Compound  Symmetry  System  experimental value  Method  Remark  Result
Cmcm Y3Ge4(001) on Pna21 MgSiN2(010)  -  -  -  r²SCAN+rVV10  this method failed a lab check: work of separation  W_sep 1.59 J/m²
ZrNi4Au  F-43m  -  -  r²SCAN  -  ε′(633 nm) -11; imaginary dielectric function ε2(633 nm) 24
mullite-type Bi2Ga4O9  -  -  a = 7.93, b = 8.305, c = 5.898 Å (300 K, diffraction, on the paper's own axes)  GGA-PBEsol  -  a 7.908 angstrom; cell length b 8.340 angstrom; lattice constant c 5.922 angstrom
SrLa2Ag2Al7  C2/m  Cd on the Ag site, 1 of 6 replaced  -  HSE  -  density of states N(E) averaged over approximately EF ± 0.4 eV 0.342 states/eV per atom